Experiment gives CsIO3 (R3m) a band gap of 4.2 eV (powder). According to HSE06, rhombohedral CsIO3 in R3m, rhombohedral has a calculated minimum direct energy gap of 4.11 eV and a calculated band gap in the presence of spin-orbit coupling of 3.92 eV.

According to HSE06, BaWO2F4 in Cm has a calculated minimum direct energy gap of 5.73 eV.

At the HSE06 level, cubic BaKP in F-43m, cubic shows a calculated minimum direct energy gap of 2.00 eV.

According to r2SCAN, KSbTeO6 in P312 has a calculated minimum direct energy gap of 3.68 eV.

At the HSE06 level, orthorhombic Ca5Sb4 in Cmce, orthorhombic shows a calculated minimum direct energy gap of 0.76 eV.

According to HSE06, Ra4SrUO8 in P1 has a calculated minimum direct energy gap of 3.43 eV.

According to HSE06, rhombohedral LaPb2F7 in R-3m, rhombohedral has a calculated minimum direct energy gap of 5.85 eV.

At the r2SCAN level, Sr2BeSi2O7 in P-421m shows a calculated minimum direct energy gap of 5.90 eV.

According to HSE06, rhombohedral BeLi2SbH in R3m, rhombohedral has a calculated minimum direct energy gap of 2.85 eV and a mass density of 3.18 g/cm3.

According to HSE06, tetragonal CdTlIBr2 in I4/mcm, tetragonal has a calculated minimum direct energy gap of 2.33 eV.

According to PBE, monoclinic CaKGeSe3 in Cm, monoclinic has a calculated minimum direct energy gap of 2.26 eV.

At the HSE06 level, monoclinic InBiCs2F6 in C2/m, monoclinic shows a calculated minimum direct energy gap of 1.99 eV.